DFT results

When Al4As3GaNP (Cm, no. 8) is calculated with HSE06, the energy of formation is -0.57 eV/atom.
When Ru6Al2GaB6 (C2/m) is calculated with SOGGA (remark: doubtful: it includes the strain energy of another functional's geometry), the energy of formation is -0.36 eV/atom.
When I2Se2Th (P-1, no. 2) is calculated with r2SCAN+rVV10, the energy of formation is -1.34 eV/atom.
We ran r²SCAN on CaGaMgO6Pt (R3, no. 146) and found that its energy of formation is -1.89 eV/atom.
We ran r2SCAN+rVV10 on C3H5CuN4S (P21/c) and found that its energy of formation is 0.04 eV/atom.
We ran r2SCAN+U on NaCu5O2(SeO3)2Cl3 (Pnma) and found that its energy of formation is -0.98 eV/atom.
When CuGaSe2 (P-4m2) is calculated with PET-OMAD-S (machine-learned potential), the energy of formation is -0.45 eV/atom. When CuGaSe2 (I-42d) is measured, the formation enthalpy is -316.6 kJ/mol.
When Co2Sc2Zn (Immm, no. 71) is calculated with SCAN (remark: doubtful: it includes the strain energy of another functional's geometry), the energy of formation is -0.32 eV/atom.
When BiPd6Pt (P4/mmm, no. 123) is calculated with r²SCAN, the energy of formation is -0.14 eV/atom.
When K3RhCl6 (P21/c) is calculated with r2SCAN+rVV10, the energy of formation is -1.78 eV/atom.
We ran r2SCAN+rVV10 on InSbTe2 (P21/m, no. 11) and found that its energy of formation is -0.18 eV/atom.
We ran RPA@PBEsol on Au2Ti (I4/mmm, no. 139) (remark: doubtful: it includes the strain energy of another functional's geometry) and found that its energy of formation is -0.47 eV/atom.
We ran r²SCAN on C4Lu4Ni13 (Cmmm, no. 65) and found that its energy of formation is -0.34 eV/atom.
When Ba2CrMn2O2P2 (I-4m2, no. 119) is calculated with r²SCAN, the energy of formation is -1.62 eV/atom.
We ran r²SCAN on Fe10HfZr (Pmmm, no. 47) and found that its energy of formation is -0.02 eV/atom.
When AgGeZn (F-43m, no. 216) is calculated with r2SCAN+SOC, the energy of formation is 0.22 eV/atom.
When CoGe6NiPdPt3 (Pm, no. 6) is calculated with MACE-MPA-0 (machine-learned potential), the energy of formation is -0.28 eV/atom.
When Nb2OsH2 (I4/mmm) is calculated with r²SCAN, the energy of formation is -0.28 eV/atom.
We ran BEEF-vdW on BaPd2Zn (R-3m, no. 166) and found that its energy of formation is -0.61 eV/atom.
When SnTi5 (Cmmm, no. 65) is calculated with LDA (remark: doubtful: it includes the strain energy of another functional's geometry), the energy of formation is -0.20 eV/atom.
We ran MS0 on Li3O4P (P-43m, no. 215) and found that its energy of formation is -2.55 eV/atom. Experiment gives Li3O4P (Pmn21) a formation enthalpy of -2096 kJ/mol (powder, 298.15 K, evaluated thermochemical data).
We ran r²SCAN on Ca4MgTe5 (Immm, no. 71) and found that its energy of formation is -1.72 eV/atom.
When Br3CdRb (Pnma, no. 62) is calculated with r²SCAN, the energy of formation is -1.44 eV/atom. In experiments on Br3CdRb (Pnma), the formation enthalpy is -1.507 eV per atom (by solution calorimetry).
We ran r²SCAN on B2NbNi2Ta (Amm2, no. 38) and found that its energy of formation is -0.62 eV/atom.
We ran r²SCAN on Hf3NPt2Ti (Immm, no. 71) and found that its energy of formation is -1.23 eV/atom.
We ran r2SCAN+rVV10 on C10H12CuN8O (P-1, no. 2) and found that its energy of formation is 0.02 eV/atom.
When GdK2Nb2O8Rb (P-3m1, no. 164) is calculated with r²SCAN, the energy of formation is -2.82 eV/atom.
We ran r2SCAN+D3(BJ)-ATM on Zn2Sb2O7 (C2/m) and found that its energy of formation is -1.45 eV/atom.
When AuTbY2Zn2 (P-3m1, no. 164) is calculated with r²SCAN, the energy of formation is -0.55 eV/atom.
When In2MgSrZn2 (P-3m1, no. 164) is calculated with PBEsol, the energy of formation is -0.24 eV/atom.
When CrNb3 (Immm, no. 71) is calculated with r²SCAN, the energy of formation is 0.14 eV/atom.
When ZrGe2C3 (Imm2) is calculated with LDA, the energy of formation is 0.40 eV/atom.